First-principles data

r2SCAN meta-GGA predicts that YCoP (I41md) has a mean atomic spin moment of cobalt including its induced spin density of 0.63 Bohr magnetons.
r2SCAN+rVV10 predicts that Cd3MnTe4 (Pmm2) has a formation energy relative to the convex hull of 9 meV atom⁻¹, a cohesive energy of 2.70 eV atom⁻¹, a D_calc of 5.57 g cm⁻³ and a ΔH_f (incl. SOC) of -0.512 eV atom⁻¹.
r2SCAN meta-GGA predicts that V8Al3 (C2/m) has a vanadium 3d density of states at the Fermi energy per eV per vanadium atom of 1.01 and an aluminum 3p density of states at the Fermi energy per eV per aluminum atom of 0.17.
r2SCAN meta-GGA predicts that Ca2Rh3As4 (Fmmm) has a calcium 3d density of states at the Fermi energy per eV per calcium atom of 0.17, a rhodium 4d density of states at the Fermi energy per eV per rhodium atom of 0.76, an arsenic 4s density of states at the Fermi energy per eV per arsenic atom of 0.020 and an arsenic 4p density of states at the Fermi energy per eV per arsenic atom of 0.40.
PET-OMat (a learned potential that was trained on PBE), at its own relaxed structure and not DFT's gives CrB-type NiB a cell volume per atom of 8.0 Å^3/atom. In the lab, it shows a volume of 8.02 Å³/atom (diffraction).
GW (G0W0@PBE) predicts that Ba2HgO2Cl2 (C2/m) has a calculated minimum vertical band gap of 5.799 eV.
r2SCAN+rVV10 predicts that In7S10 (R32) has an electron band mass of 0.31 m_e.
r2SCAN+rVV10 predicts that ReTe2 (P-1) has a B/G of 1.47, a longitudinal sound velocity of 2.99 km s⁻¹, a sound velocity v_T (shear mode) of 1.78 km s⁻¹, a v_m of 1.97 km s⁻¹, a Debye characteristic temperature of 199 K and a minimum lattice thermal conductivity κ_min of 0.42 W m⁻¹ K⁻¹.
DFT (PBEsol) predicts that SnHfSi2O7 (C2) has an elastic-constant Debye temperature T_D of 477.6 K.
r2SCAN meta-GGA gives MgNi4Sb (F-43m) a cell length a of 6.807 angstrom, a D_calc of 8.018 g cm⁻³ and an average nearest-neighbor distance ⟨d_NN⟩ of 2.543 angstrom.
r2SCAN+rVV10 predicts that Y6SnAs2Te3 (C2/m) has an average Bader charge of Y of 1.72 e, an average Bader charge of Sn of -1.99 e, an average Bader charge of As of -1.99 e and an average Bader charge of Te of -1.45 e.
r2SCAN+rVV10 gives Ba5Ga2Bi5 (C2/m) a normalized first moment of the occupied Bi 6s projected density of states about E_F of -10.40 eV, a bismuth 6p occupation number per atom of 4.2 and a normalized first moment of the occupied Bi 6p projected density of states about E_F of -1.75 eV.
HSE06 hybrid DFT predicts that Cs2RbKV2O7 (C2/m) has a calculated bandgap of 5.08 eV.
r2SCAN meta-GGA predicts that Sc2W4Ga3C3 (C2/c) has a scandium 3d occupation number per atom of 1.9, a normalized first moment of the occupied Sc 3d projected density of states about E_F of -2.74 eV, a tungsten 5d occupation number per atom of 4.9, a normalized first moment of the occupied W 5d projected density of states about E_F of -3.80 eV, a gallium 4s occupation number per atom of 1.1 and a normalized first moment of the occupied Ga 4s projected density of states about E_F of -7.30 eV.
r2SCAN+rVV10 predicts that KZnSbS3 (P2_1/m) has a hole effective mass along [010] of 0.93 m_e, a hole mass m_h at 8 degrees from [101] of 2.5 m_e and a hole mass m_h at 10 degrees from [10−1] of 14 m_e.
HSE06 hybrid DFT gives Mg2GaSbN4 (Pmn21) a calculated bandgap of 2.64 eV.